crystal, space group, case, lab value, functional, remark, volume [Å³/atom]
BaMgSn₂Se₆, P2₁/c, -, -, r2SCAN+rVV10, -, 30
HfPbO₄, P-42₁m, -, -, DFT-PBEsol, -, 13
Tl₂AgICl₄, P2/m, -, -, r2SCAN+rVV10, -, 28
Hf₄ZnC₃, P6₃/mmc, -, -, DFT (r2SCAN), -, 14
Al₇NP₆, I-4m2, -, -, DFT-PBEsol, -, 19
Sr₂Rh₅B₄, Fmmm, -, volume = 14.64 Å³/atom (diffraction), DFT (r2SCAN), -, 14
potassium ytterbium tungstate, C2/c, -, -, optB88-vdW, -, 13
Cs2SiF6, Fm-3m, -, volume = 19.52 Å³/atom (diffraction), DFT-PBEsol, -, 19
Au₂Al₃Zn, Pn-3m, -, -, hybrid DFT (HSE06), -, 18
Ba₄Mn₃O₇(BO₃), Amm2, -, -, r2SCAN+U, -, 14
GeSiC, P3m1, at 9 GPa, -, HSE12s, -, 13
C₂₆H₂₂N₆, P-1, -, -, r2SCAN+rVV10, -, 9
In₂Ga₂P₃As, R3m, -, -, MS0, -, 24
beta-Ag₈SnSe₆, -, -, volume = 22.80 Å³/atom (diffraction), DFT (r2SCAN), it relaxed far from the starting structure, 23
Tl₂Sr₃Mn₄O₁₂, C2/m, -, -, DFT (r2SCAN), -, 14
Sr2Ni2As2N, C2/m, -, -, r2SCAN+rVV10, -, 19
Y₃Mg₃IrCu₂, P-62m, -, -, DFT (r2SCAN), -, 21
ScTi₃N₄, R-3m, -, -, DFT (r2SCAN), -, 10
In7P2As3Sb2, R3m, -2.25% uniaxial strain along [1-100], -, DFT (r2SCAN), -, 29
Ca₂HfZrSbP₃, Pm, 1 GPa, -, DFT-PBEsol, -, 22
scandium(III) selenide, Pnma, biaxially strained by +4.5% in the (001) plane, -, DFT (r2SCAN), -, 22
Cd₃HgTe₄, R3m, -, -, DFT (LDA), -, 34
Mg₃MoN₄, Pmn2₁, biaxially strained by -0.75% in the (010) plane, -, SevenNet-0 (machine-learned potential), -, 13
YNi₂GeP, I4mm, -, -, DFT (LDA), -, 14